Calculations on Mg(0001) (P6$_{3}$/mmc) grown on Zr$_{2}$Si(211) (I4/mcm), fit 4 with r2SCAN+rVV10 yield a W$_{sep}$ of 2.09 J/m^2, a shortest interatomic distance across the interface of 2.61 angstrom and a contact potential of -0.185 eV.
With r2SCAN+U shifted to the HSE06 gap, we obtain for Fr3MoF8 [I-42m] an E$_{onset}$ (direct absorption, α = 1/μm) of 6.14 eV, a computed absorption onset energy minus bandgap of 2.51 eV, an E$_{onset}$ (direct absorption, α = 10/μm) of 6.76 eV, a 589 nm absorption coefficient due to k-conserving transitions of 0.00 per μm and a theoretical maximum power conversion efficiency of a 0.5 μm thick solar cell from direct absorption of 0.0 %.
Calculations on AuRhCa$_{2}$ [P4/mmm, no. 123] with r²SCAN yield a mean atoms-in-molecules (AIM) charge on Ca of 1.33 e, a mean atoms-in-molecules (AIM) charge on Rh of -1.39 e and a mean atoms-in-molecules (AIM) charge on Au of -1.27 e.
Calculations on BiTeSe [C2/m, no. 12] with r2SCAN with spin–orbit coupling (remark: The undoped crystal's own electrons and holes change the coefficient by 10 μV/K or more up to 10¹⁹ per cm³ at 300 K, up to 10²⁰ at 600 K and up to 10²⁰ at 900 K, and the second set's often at heavier doping and lower temperature too. Those values, of which some even have their sign reversed, hang on the gap, and on giving electrons and holes the same relaxation time. r2SCAN usually makes a gap too narrow. HSE06 gives these bands a gap of 0.04 eV) yield an intrinsic S at T = 300 K (DOS scattering model) of -6 μV/K, an intrinsic S at T = 600 K (DOS scattering model) of -51 μV/K and an intrinsic S at T = 900 K (DOS scattering model) of -75 μV/K.
Calculations on Mg$_{2}$SrH$_{6}$ [P$\bar{3}$1m, no. 162] (biaxial ε$_{∥}$ = -0.75%, (11$\bar{2}$0) plane) with vdW-DF-C09 yield a softest optical mode frequency at q = 0 (negative if unstable) of 44.92 cm⁻¹.
With r2SCAN+rVV10, we obtain for CdK$_{3}$Rb$_{3}$Br$_{8}$ [R$\bar{3}$m, no. 166] a size of the K NMR quadrupolar coupling C$_{Q}$ of 1.59 MHz, a frequency of the uppermost K NQR line of 0.832 MHz, an electric field gradient (EFG) V$_{zz}$ at cadmium nuclei of 0.36 ×10²¹ V/m² and a Cd-site field-gradient asymmetry parameter of 0.00.
Calculations on Ti2Rh5Al [Pbam] (pH: 1) with a Pourbaix diagram (r2SCAN, with tabulated energies of ions and oxides) yield an aqueous decomposition free energy ΔG$_{pbx}$ at 0.3 V and pH 1 of 1.23 eV per atom, a fraction of non-O, non-H atoms dissolved or released as gas at pH 1 and 0.3 V of 38 % and a Pilling–Bedworth ratio for the O-containing solids formed at pH 1 and 0.3 V of 0.0.
With r²SCAN, we obtain for VMoSi [P-62m] a reflectance at 450 nm of 54 %, a reflectance at 550 nm of 56 %, a reflectance at 633 nm of 65 % and a reflectance at 650 nm of 64 %.
Calculations on a substitutional vanadium impurity at the W site in W$_{2}$Sr$_{3}$O$_{9}$ [C2/c, no. 15] (in the growth regime where the defect forms most readily) with r2SCAN with HSE06 band edges (remark: further charges may be stable) yield a formation energy ΔE$_{f}$ with the Fermi level at the center of the bandgap of 0.83 eV.
Calculations on Cs2VBr4F2 [C2/m] with r2SCAN+U+rVV10 yield a Néel temperature T$_{N}$ of 0.87 K, a T$_{MFA}$ of 2.3 K, a Curie–Weiss temperature of -1.0 K, a bandwidth of the spin-wave dispersion of 1.6 meV and a maximum spin-wave velocity of 0.97 km/s.
With r²SCAN, we obtain for LaFeRhSi2 [I-4m2] a largest on-site spin moment (sphere-integrated) of 1.91 μB.
Calculations on Bi$_{5}$PtBa$_{2}$ [I4mm, no. 107] with r2SCAN+rVV10 yield an electric field gradient (EFG) V$_{zz}$ at barium nuclei of 3.97 ×10²¹ V/m², a Ba-site field-gradient asymmetry parameter of 0.39, a size of the Ba NMR quadrupolar coupling C$_{Q}$ of 22.7 MHz and a frequency of the uppermost Ba NQR line of 11.6 MHz.
Calculations on Mg3TeSe2 [Cc] with r²SCAN yield a lattice contribution to the thermal conductivity along a at 300 K (Boltzmann transport, r2SCAN functional) of 10.97 W/m·K, a lattice thermal conductivity along the b axis at 300 K (BTE, r2SCAN) of 9.49 W/m·K, a lattice contribution to the c-axis thermal conductivity at 300 K from Boltzmann transport theory at the r2SCAN level of 11.24 W/m·K, a κ-weighted median phonon MFP (r2SCAN, BTE, 300 K) of 125.7 nm, an isotopically pure average lattice thermal conductivity at 300 K (r2SCAN, BTE) of 11.07 W/m·K and a r2SCAN BTE 4ph share of heat-carrying phonon scattering at T = 300 K of 12.9 %.
With r2SCAN+U, we obtain for MoGaF$_{6}$ [R$\bar{3}$, no. 148] an electric field gradient (EFG) V$_{zz}$ at gallium nuclei of -0.56 ×10²¹ V/m², a Ga-site field-gradient asymmetry parameter of 0.00, a size of the Ga NMR quadrupolar coupling C$_{Q}$ of 2.30 MHz, a frequency of the uppermost Ga NQR line of 1.15 MHz, an electric field gradient (EFG) V$_{zz}$ at molybdenum nuclei of -0.71 ×10²¹ V/m² and a Mo-site field-gradient asymmetry parameter of 0.00.
Calculations on BiLiSeS [R3m, no. 160] with r²SCAN yield a hull distance of 10 meV per atom, an E$_{coh}$ per atom of 3.17 eV per atom, a theoretical density of 5.92 g/cm³ and a formation energy per atom including spin-orbit coupling of -0.749 eV per atom.
With HSE06+D3, we obtain for Al2S3 [R-3m] a magnetic moment of 0.00 μB per atom.
With r2SCAN with HSE06 band edges, we obtain for V$_{2}$H on top of AlN(0001) (remark: this method failed its lab check) an n-type Schottky barrier height of 2.13 eV and a p-type Schottky barrier height of 3.48 eV.
With r2SCAN with the gap of G0W0@r2SCAN, with independent particles, we obtain for BiDy$_{2}$PrCs$_{4}$SeS$_{7}$ [Cm, no. 8] (gap: G0W0, wavelength: 193, period: 100, width: 30, height: 150) a film n at 193 nm of 1.90 and a 193 nm k value of the film of 1.30.
Calculations on YBr$_{3}$ [R$\bar{3}$, no. 148] with r2SCAN+rVV10 yield an elastic constant C$_{15}$ of -1.1 GPa.
Calculations on NbF$_{5}$ [C2/m, no. 12] with HSEsol (remark: it relaxed far from the starting structure) yield a computed E$_{g}$ of 7.23 eV.
Calculations on Ce6Mg23As [Fm-3m] with r²SCAN yield a Ce 5d partial density of states at the Fermi level per eV per Ce atom of 1.34, a Ce 4f partial density of states at the Fermi level per eV per Ce atom of 0.41, an As 4s partial density of states at the Fermi level per eV per As atom of 0.009 and an As 4p partial density of states at the Fermi level per eV per As atom of 0.056.
With HSE06, we obtain for a substitutional Ge impurity at the In site paired with a substitutional Zn impurity at the In site in cubic In$_{2}$O$_{3}$ a pairing energy (isolated defects minus complex) for E$_{F}$ at midgap of 0.49 eV, a pairing energy (isolated defects minus complex) for E$_{F}$ at the CBM of 0.49 eV and a pairing energy (isolated defects minus complex) for neutral defects of 2.28 eV.
Calculations on Zn vacancy in Mg3ZnO4 [Cmmm] with HSE06 (remark: further charges may be stable) yield an E(2+/-) - E$_{VBM}$ of 0.52 eV, an E$_{CBM}$ - E(2+/-) of 4.77 eV, an E(-/2-) - E$_{VBM}$ of 0.76 eV and an E$_{CBM}$ - E(-/2-) of 4.53 eV.
With r²SCAN, we obtain for Al$_{11}$O$_{15}$N [P1, no. 1] a vibrational free energy at 50 K of 93 meV per atom, a vibrational free energy at 100 K of 93 meV per atom, a vibrational free energy at 200 K of 89 meV per atom, a vibrational free energy at 298 K of 81 meV per atom, a vibrational free energy at 600 K of 25 meV per atom and a vibrational free energy at 1000 K of -101 meV per atom.
Calculations on W4Si3Ge [C2/m] (on the lattice of Ti4Si3Ge) with HSE06 (remark: doubtful: a control may not isolate what it is meant to, or may not be quite as described) yield a DOS within ~0.2 eV of E$_{F}$ of 0.532 states/eV per atom.
Calculations on CaPtH₂F₈ [C2/m] with r2SCAN+rVV10 yield an E$_{coh}$ (SOC) of 3.88 eV per atom.
With r²SCAN, we obtain for GaRh$_{2}$Sc$_{4}$ [R$\bar{3}$m, no. 166] a ⟨V$_{Bader}$⟩(Sc) of 12.0 Å³, a ⟨V$_{Bader}$⟩(Rh) of 31.9 Å³ and a ⟨V$_{Bader}$⟩(Ga) of 21.8 Å³.
With r²SCAN, we obtain for Ga$_{2}$In$_{2}$Ag [Ibam, no. 72] a C$_{abs}$/V of a small sphere in water (400–700 nm) of 7.8 μm²/μm³ and a C$_{abs}$/V of a small sphere in water (700–1350 nm) of 1.9 μm²/μm³.
Calculations on Mg$_{4}$SrBa$_{3}$F$_{16}$ [Cm, no. 8] with r²SCAN yield a formation energy from the elements of -4.01 eV per atom.
Calculations on IrCo$_{2}$Pa [P4/mmm, no. 123] with r²SCAN yield an average volume per atom of 14.9 Å³/atom.
With DD-r2SCANH, we obtain for ScLiS$_{2}$ [R$\bar{3}$m, no. 166] a computed E$_{g}$ of 2.86 eV.
With r²SCAN, we obtain for Ta$_{2}$Sr$_{3}$O$_{8}$ [R$\bar{3}$m, no. 166] a hull distance of 95 meV per atom, an E$_{coh}$ per atom of 6.60 eV per atom, a theoretical density of 6.11 g/cm³ and a formation energy per atom including spin-orbit coupling of -3.213 eV per atom.